crystal; space group; case; experiment; functional; remark; result
Ag2MgSnS4; #111; Sn_Mg defect, in the growth that favours it most; -; r2SCAN with HSE06 band edges; further charges may be stable; E_form (E_F at midgap) 1.02 eV
VAu8Al2; #8; -; -; DFT-r2SCAN; -; N(E_F) 0.34 per eV per atom
Mo2B3; P63/mmc; -; -; r2SCAN with the coupling to phonons; -; linear specific heat coefficient γ_el (r2SCAN, incl. any SOC correction) 9.72 mJ/(mol K²)
CsYSeS; #186; -; -; r2SCAN+rVV10; -; E(VB) − E(VB−1) 0.00 eV
NaAuTe; #194; hole-type charge carriers; -; r2SCAN + SOC; The undoped crystal's own electrons and holes change the coefficient by 10 μV/K or more up to 10²⁰ per cm³ at 300 K, up to 10²⁰ at 600 K and up to 10²⁰ at 900 K, and the second set's often at heavier doping and lower temperature too. Those values, of which some even have their sign reversed, hang on the overlap, and on giving electrons and holes the same relaxation time. r2SCAN can close a real gap; "thermoelectric power (TEP) at 600 K with doping of 1e+18 per cubic centimetre -40 uV/K; thermoelectric power (TEP) at 600 K with doping of 1e+19 per cubic centimetre -33 uV/K; thermoelectric power (TEP) at 600 K with doping of 1e+20 per cubic centimetre 29 uV/K; thermoelectric power (TEP) at 600 K with doping of 1e+21 per cubic centimetre 58 uV/K"
Rb2KSnF8; #10; -; -; DFT-r2SCAN; -; magnetic moment 0.1 Bohr magnetons per atom
SnCdSe2; #123; In_Cd defect, 1 in 8; -; DFT-PBEsol; -; density of states N(E) averaged over approximately E_F ± 0.4 eV 0.207 states/eV per atom
Na4Al3Si3O12I; #218; at 600 K; -; DFT-r2SCAN; -; "κ_lat 1.6 W/m·K; phonon thermal conductivity of the isotopically pure crystal 1.6 W/m·K; lattice thermal conductivity of a polycrystal with 100 nm grains 1.4 W/m·K; thermal diffusivity of the lattice 0.68 mm²/s; C_V 2.30 MJ/(m³ K); anharmonic phonon linewidth as a percentage of phonon frequency (weighted by heat capacity) 6.3"
Ca4(O2)F6; #194; -; -; DFT-HSE06; -; calculated bandgap energy 6.2 eV
BaZnOTe; #63; -; -; DFT-r2SCAN; -; harmonic mean of the directional hole effective masses 0.574 m0
RbY(SeO3)Cl2; #2; -; -; r2SCAN shifted to the HSE06 gap; -; "refractive index (589 nm, 44° from c) 1.65; refractive index n at 44° from [010] (λ = 589 nm) 1.66; principal refractive index at 589 nm (18° from a) 1.71"
CsSc(SeO3)2; #62; -; -; DFT-r2SCAN; -; "absolute value of eQV_zz/h at the scandium nucleus 5.50 MHz; highest nuclear quadrupole resonance frequency of scandium 1.13 MHz"
La3Mg2Pd3; #193; -; -; DFT-r2SCAN; -; E_f -0.7 eV atom⁻¹
LaPd4As2; #136; -; -; DFT-r2SCAN; -; "optical dielectric constant (real part, 633 nm) -2.6; absorptive part ε_2 of the complex permittivity for 633 nm light 16"
Sr5Bi3F; #140; -; -; r2SCAN+rVV10; -; "electron effective mass m_n* (density of states) 0.12 m0; conduction band effective density of states N_c at 300 K 1e+18 per cm³; gap to the next-higher conduction band 0.56 eV; hole effective mass m_p* 0.39 m0; density-of-states mass m_d* for holes 0.73 m0; hole effective density of states (Nv) at 300 K 1.5e+19 per cm³"
CdPd5Zn2; I4/mmm; on the lattice of CdAg5Zn2; -; DFT-r2SCAN; -; "average nearest-neighbor distance 2.803 Å; mean Pd-site bond distance (CN = 14) 2.988 Å"
Ir2PdZn8; #71; -; -; DFT-r2SCAN; -; resistivity × MFP, worst axis 30.1 ×10⁻¹⁶ Ω m²
NbMo5; C2/m; -; -; DFT-r2SCAN; -; E_f -0.1 eV atom⁻¹
Li5Si3; #166; -; -; a learned potential, on a structure that the potential relaxed and DFT didn't; -; "MLIP-relaxed volume (no DFT relaxation) 15.98 Å³/atom; MLFF formation energy E_form of the MLFF-optimised structure without DFT re-optimisation -0.158 eV atom⁻¹; ΔE_MLIP vs. competing phases (MLIP-relaxed, not DFT-relaxed) 89 meV/atom"
Sc2Au2Al; #127; -; -; DFT-r2SCAN; -; "spectral reflectance R(λ) at 450 nm 54 %; spectral reflectance R(λ) at 550 nm 53 %; spectral reflectance R(λ) at 633 nm 57 %; spectral reflectance R(λ) at 650 nm 59 %"
Nb2B3; Cmcm; at 300 K; -; DFT-r2SCAN; -; "50% quantile of the κ_L-weighted phonon frequency distribution 144 1/cm; 90% quantile of the κ_L-weighted phonon frequency distribution 202 1/cm"
Sc2C3 (211) surface; #220; -; -; DFT-r2SCAN; -; surface formation energy 1.1 J/m^2
MnFeF5; C2/c; -; -; r2SCAN+U shifted to the HSE06 gap; -; "calculated absorption edge offset above E_g 0.10 eV; direct absorption edge (α = 10 μm⁻¹) 4.16 eV; direct-transition absorption coefficient α(589 nm) 0.00 per μm; ideal PCE at 0.5 μm absorber thickness (direct transitions only) 7.1 %"
SnSe; #42; at 3 GPa; -; r2SCAN+rVV10; -; lowest Γ-point phonon frequency excluding acoustic modes (imaginary reported as negative) 39.25 1/cm
Cs2RuO4; #62; neutral V_O defect; -; DFT-r2SCAN; -; vacancy-induced Δμ_tot 0.00 Bohr magnetons
Mg2ZrIr3 (010) surface; #65; 13.4 Å film; -; optB88-vdW; -; density of states N(E) averaged over approximately E_F ± 0.2 eV 0.524 states/eV per atom
YGe; #63; -; -; DFT-r2SCAN; -; "elastic tensor component C11 150 GPa; elastic tensor component C12 53.4 GPa; elastic tensor component C13 59.4 GPa; elastic tensor component C22 128 GPa; elastic tensor component C23 48.2 GPa; elastic tensor component C33 145 GPa"
Ba2FeMoO6; #71; -; Ba2FeMoO6 (Fm-3m): ordered moment 4.1 μB (for Fe, 10 K, neutron powder diffraction); r2SCAN+U; -; max. atomic-sphere spin moment m_s 3.52 Bohr magnetons
Sr2BN2F; Pnma; F vacancy; -; r2SCAN with HSE06 band edges; -; "zero-phonon line energy E_ZPL for capture of a hole by the defect with charge 0 2.24 eV; lattice relaxation energy for hole capture by the 0 charge state 0.93 eV; mean phonon energy of the q → q + 1 hole-capture transition with q = 0 36 meV; lower bound on the Huang–Rhys factor S for hole capture in charge state 0 25.8; ΔE_b (classical, nonradiative hole capture, q = 0) 0.47 eV; vertical emission energy for radiative hole capture by the 0 state 1.32 eV"
CoHf2N2; I4/mmm; -; -; DFT-r2SCAN; -; "Co atomic magnetic moment μ(Co) 1.02 Bohr magnetons; N atomic magnetic moment μ(N) -0.04 Bohr magnetons"
ordered Mg0.2Zn0.8S0.6Se0.4; #160; +3.6% uniaxial strain along [1-100]; -; evGW0@PBEsol; -; calculated minimum vertical band gap 2.754 eV
TaPtAl (110) surface; #216; top layer TaPtAl, then TaPtAl; -; DFT-r2SCAN; -; surface formation energy 2.6 J/m^2